Sc$_3$Ti$_2$TaN$_6$ (No. 12), substitutional niobium impurity at the titanium site, substituted fraction x = 1/6 by r2SCAN meta-GGA => electronic density of states near the Fermi level (within about 0.4 eV) 0.325 states/eV per atom
magnesium gallium oxide (No. 91) by r2SCAN meta-GGA => powder SHG coefficient 0.00 pm/V, d$_{max}$ for E(2ω) ∥ E(ω) 0.00 pm/V
C$_7$H$_{13}$N$_3$O$_3$ (No. 4) by r²SCAN+rVV10 => N 2p electron count per atom (filled states) 3.9, normalized first moment of the occupied N 2p projected density of states about the VBM -4.83 eV
TbHoFe4 (F-43m) by r2SCAN meta-GGA => V/N 16.3 Å³ per atom
BaHfN$_2$ (No. 129) by HSE06 hybrid DFT (remark: doubtful: two programs disagree under PBEsol) => computed VBM–CBM gap 2.30 eV; vs lab value: band gap = 2.17 eV (polycrystal, optical absorption edge)
NpO$_2$(IO$_3$) (No. 33) by r2SCAN meta-GGA => Np 6d electron count per atom (filled states) 1.4, normalized first moment of the occupied Np 6d projected density of states about the VBM -4.35 eV, Np 5f electron count per atom (filled states) 3.8, normalized first moment of the occupied Np 5f projected density of states about the VBM -1.35 eV, I 5p electron count per atom (filled states) 2.1, normalized first moment of the occupied I 5p projected density of states about the VBM -6.40 eV
hydrogenated amorphous silicon, with 10% H, hydrogen vacancy, avg. over sites by HSE06 hybrid DFT (remark: this method missed its lab check in oxides; a learned potential made the glass; only 3 of 6 sites gave a value) => ε$_{vert}$(+1→0) − E$_{VBM}$ 0.77 eV, vertical transition level (+1 → 0), depth below the conduction band minimum 0.77 eV, ε$_{vert}$(0→+1) − E$_{VBM}$ 0.28 eV, vertical transition level (0 → +1), depth below the conduction band minimum 1.25 eV
WTiO$_4$ (No. 109), +0.8% (001) biaxial strain by DFT (PBEsol) (remark: doubtful: the average over energy may be far from the value at the Fermi level itself, and can even change the other way) => electronic density of states near the Fermi level (within about 0.4 eV) 0.506 states/eV per atom